Simulation summary

compound; space group; case; theory; remark; result; lab value
CsTlCu₂Br₃Cl; P1, no. 1; -; r2SCAN; -; mean atomic volume 34.1 Å³ per atom; -
Sr₄BiO₇; P2₁, no. 4; -; r2SCAN; the magnetic order is undecided; magnetic moment 0.08 Bohr magnetons per atom; -
CsSCN; Pnma, no. 62; -; r²SCAN+D3; -; bulk modulus K 15 GPa; bulk modulus = 13.2 GPa (adiabatic)
Ti₂WSi₆; C222, no. 21; partner: Zn(0001), face: (0 1 1); r²SCAN+rVV10; -; "r2SCAN+rVV10 work of adhesion W_ad with Zn(0001) 2.16 J/m²; wetting ratio with the zinc (0001) surface calculated using r2SCAN with the rVV10 van der Waals correction 1.816"; -
Cs2CdBr2F2; I4/mmm; -; r²SCAN+rVV10; -; "E_hull 36 meV atom⁻¹; cohesive energy of the solid 3.32 eV/atom; ρ 4.98 g cm⁻³"; -
BaMgRuP; P4/nmm; -; r²SCAN+rVV10; elastically unstable; "stiffness matrix element C11 107 GPa; stiffness matrix element C12 52.5 GPa; stiffness matrix element C13 18.5 GPa; stiffness matrix element C33 70.5 GPa; stiffness matrix element C44 -4.3 GPa; stiffness matrix element C66 69.0 GPa"; -
ordered Gd₂W₁.₇₅Mo₁.₂₅O₁₂; P1, no. 1; -; r²SCAN, with HSE06's ε∞; -; ε_s 6.4; -
KAuO₂; C2/m, no. 12; -; r2SCAN; doubtful: two programs disagree under PBEsol; formation energy -0.92 eV/atom; -